DFT results

Ni3InSn2 (P6/mmm), (0001) biaxial strain, ε = +3% / LDA / density of states within about 0.2 eV of the Fermi level 0.375 states/eV per atom
YNiB2 (Amm2), +2.25% strain along the [100] axis, no transverse cell relaxation / SCAN+rVV10 / density of states within about 0.2 eV of the Fermi level 0.547 states/eV per atom / mean Fermi velocity 2.900 10⁵ m/s / energy relative to the unstrained cell 4.191 meV/atom / uniaxial stress, positive in tension 4.167 GPa
MgRhZn (Imma) / mBEEF / density of states within about 0.2 eV of the Fermi level 0.378 states/eV per atom
MnFeGe (Pmmn), P = 6 GPa / PBEsol / density of states within about 0.2 eV of the Fermi level 0.615 states/eV per atom / spin polarisation near the Fermi level -34.48 % / largest spin moment on one atom 2.613 μB
Co3Pd4Ni (Pmm2), +0.5% uniaxial strain along [010] / PBEsol / density of states within about 0.2 eV of the Fermi level 1.180 states/eV per atom / spin polarisation near the Fermi level -76.91 % / largest spin moment on one atom 1.994 μB / energy relative to the unstrained cell 0.296 meV/atom / uniaxial stress, positive in tension 1.366 GPa
KHg4Bi3 (P4/mmm), (001) biaxial strain, ε = -4.5% / OFR2 (remark: doubtful) / density of states within about 0.2 eV of the Fermi level 0.481 states/eV per atom
B20 PtAl, +1.6% biaxial (111) strain at constant perpendicular cell length / PBEsol+SOC / density of states within about 0.2 eV of the Fermi level 0.219 states/eV per atom
BaNiGe3 (I4mm) / TM / density of states within about 0.2 eV of the Fermi level 0.367 states/eV per atom
Au6BSn2 (Fm-3m) / PBEsol / density of states within about 0.2 eV of the Fermi level 0.316 states/eV per atom
cubic Mn3Ga (Fm-3m), at 3 GPa / r²SCAN (remark: doubtful: the cell isn't fully relaxed) / density of states within about 0.2 eV of the Fermi level 0.740 states/eV per atom / mean Fermi velocity 2.520 10⁵ m/s / spin polarisation near the Fermi level -14.51 % / largest spin moment on one atom 3.667 μB; vs experiment: Mn3Ga (I4/mmm) at ambient pressure: ordered moment = 3 μB (powder, for Mn, neutron diffraction)
Ti2Au (I4/mmm) / AM05 / density of states within about 0.2 eV of the Fermi level 0.507 states/eV per atom / mean Fermi velocity 3.805 10⁵ m/s / shear modulus (Hill average) 54.64 GPa / Young's modulus (Hill average) 145.9 GPa / elastic constant C11 223.3 GPa / elastic constant C12 75.36 GPa
ordered Ta0.25Nb0.75Mo (Pmmm) / HSE12s / density of states within about 0.2 eV of the Fermi level 0.552 states/eV per atom
Nb2WTe6 (C2/m) / TM (remark: doubtful) / density of states within about 0.2 eV of the Fermi level 0.339 states/eV per atom
Ni5Cd (P4/mmm) / r²SCAN / density of states within about 0.2 eV of the Fermi level 1.112 states/eV per atom / spin polarisation near the Fermi level -72.78 % / largest spin moment on one atom 0.830 μB
RhPdNi2Ge2 (P4mm), -0.75% uniaxial strain along [100] / LDA / density of states within about 0.2 eV of the Fermi level 0.397 states/eV per atom
YZnSn2 (P4/nmm), (100) face, 8.6 Å slab / r2SCAN+SOC / density of states within about 0.2 eV of the Fermi level 0.397 states/eV per atom